r²SCAN shifted to the HSE06 gap+SOC gives AgBiMo2O8 [I-4, tetragonal] a real part of the refractive index at 589 nm with the electric field perpendicular to c of 2.53 and a refractive index along the c axis at 589 nm of 2.40.
r2SCAN predicts that Mg8Cu2Zn [Immm, orthorhombic] has a magnitude of e²qQ/h at the Zn site of 6.35 MHz and a highest NQR transition frequency for Zn of 1.73 MHz.
r2SCAN gives La3PdIn [Pm-3m, cubic] a shear modulus μ of 11 GPa and a Young modulus of 31 GPa.
PBEsol predicts that rock-salt TaC (-1% (110) biaxial strain) has a minimum optical phonon frequency ω_min at the Γ point (imaginary modes negative) of 564.2 cm⁻¹.
HSE06 predicts that the (10-11) face of Nb2Ru3Ge2 [R3m, rhombohedral] (terminated by Nb over Ru, Ge, Ru, Nb and Ru, from the bulk band edges) has a surface electron affinity (EA) of 2.9 eV.
HSE06 predicts that CaNiRhO4 [C2/c] has a calculated minimum direct energy gap of 1.13 eV.
optPBE-vdW predicts that PdGeS [Pca2_1, orthorhombic] has a power reflection coefficient at 589 nm of 56.15 %, a real refractive index (589 nm) of 4.400, an extinction coefficient κ (λ = 589 nm) of 3.313, a real refractive index (193 nm) of 1.376 and an extinction coefficient κ (λ = 193 nm) of 1.563.
r2SCAN gives a neutral vacancy on the O sublattice (v_O) in TaVO5 [Pnma, orthorhombic] (Wyckoff position 4a at (0, 0, 0), O-rich limit) a ΔE_f without atomic relaxation of 6.81 eV and a change in net magnetic moment of 0.0 Bohr magnetons.
HSE06+D3 predicts that Sb2SeS2 [Pnma] has a calculated minimum direct energy gap of 0.57 eV, a calculated energy gap including spin-orbit interaction of 0.33 eV, a calculated density of 4.89 g/cc and an energy above the lowest-energy combination of other phases of 117 meV/atom. Experimentally, Sb2SeS2 (alloy, Pnma) has a band gap of 1.42 eV (film, optical transmission).
r2SCAN gives Na6Be3(BO3)4 [R3c, rhombohedral] a minimum principal converse piezoelectric coefficient d with the field along the polar axis of 0.0 pC/N, a highest piezoelectric coupling k² for thickness-shear vibration of 0.6 %, a highest e31,f of a substrate-clamped film of 0.12 C/m² and a (e31,f²/ε)_max of 0.3 GPa.
r2SCAN gives Ca2AuZnSn2 [P-6m2, hexagonal] a number of electrons in occupied 5p states per Sn atom of 3.9 and a centroid of the occupied Sn 5p PDOS (E_F = 0) of -2.14 eV.
r²SCAN+U gives Cu3GeO4 [Pmn2_1, orthorhombic] a ΔH_f of -1.0 eV/atom.
PBEsol predicts that Ca2Ga2O5 [Fmmm, orthorhombic] has a static relative permittivity of 13.
HSE06+D3(BJ) predicts that AgAuAs2O4 [Pm, monoclinic] (remark: doubtful: it includes the strain energy of another functional's geometry) has a ΔH_f of -0.6 eV/atom.
r2SCAN gives a random substitutional alloy of Y3Ga0.25Al0.75C [Pm-3m, cubic] a mixing energy per atom (ΔE_mix) of 0.2 meV/atom, an interaction parameter of mixing Ω_mix of 0.005 eV per shared site, a calculated density of 4.52 g/cc and a departure of the cell volume from Vegard's law (positive if larger) of 0.0 %.
r2SCAN gives SrCdTi2O6 [C2/c] a hole effective mass at 7 degrees from the direction perpendicular to the bc plane of 1.8 m_0, a hole effective mass along b of 3.9 m_0 and an effective mass of holes at 7° to the c-axis of 5.8 m_0.